Computed values

With PET-OMAD-S (machine-learned potential), we obtain for tetragonal TiIr3 (space group I4/mmm) a Voigt–Reuss–Hill shear modulus of 180.6 GPa, a Hill-averaged Young's modulus of 451.0 GPa, a C11 of 470.6 GPa, a C12 of 231.3 GPa, a C13 of 198.6 GPa and a C33 of 491.9 GPa.
Calculations on MgRh6Ir (space group Fm-3m) with r²SCAN yield a heat of formation of -0.18 eV atom⁻¹.
With HSE06, we obtain for orthorhombic YAlO3 (space group Pnma) a calculated E_g (direct) of 7.36 eV.
With HSE06, we obtain for tetragonal KLaHfO4 (space group P4/nmm) a calculated bandgap of 4.84 eV.
Calculations on antiperovskite Sc3InN with PBEsol yield a maximum-to-minimum directional resistivity ratio of 1.00, a phonon-limited resistivity along the most conductive direction at 300 K of 19.54 μΩ cm, a line resistivity at 8 nm linewidth and 300 K (square cross-section) of 44.4 μΩ cm, a τ_Drude(300 K) of 28.4 fs, an unscreened plasma energy ħω_p calculated with the PBEsol functional of 2.97 eV and a phonon contribution to the electrical resistivity at 77 K (Ziman formula) of 1.46 μΩ cm.
With PET-OMat-S (machine-learned potential), we obtain for orthorhombic LaSi (space group Cmcm) a lowest q = 0 optical phonon frequency ν_opt (minus sign if imaginary) of 99.27 cm-1.
With PET-OMAD-S (machine-learned potential), we obtain for orthorhombic SiGe (space group Pmma) (-2% isotropic strain within the (100) plane) (remark: without LO-TO splitting) a highest-frequency Γ mode without LO–TO splitting of 488 cm-1. When Si0.5Ge0.5 (diamond-type random alloy, Fd-3m) is measured, the highest zone-centre phonon is 490 cm⁻¹ (film, 300 K, Raman scattering).
With PBEsol, we obtain for rhombohedral GaAlN2 (space group R3m) a unit cell dimension a of 3.138 Å, a c-axis length of 15.37 Å, a crystal density of 4.741 g/cm³, a mean nearest-neighbour distance of 1.905 Å, a min. Al–1NN distance of 1.889 Å and a longest Al–neighbour distance in the first coordination sphere of 1.908 Å.